DFT results

| Formula | Space group | measured | Method | Calculated energy band gap [eV] |
|---|---|---|---|---|
| ZrSi2O6 | C222 | - | PBEsol+SOC | 5.0 |
| NaAsS2 | Pm | NaAsS2 (P21/c): band gap 2.23 eV | DD-RSH-CAM with spin-orbit coupling | 0.9 |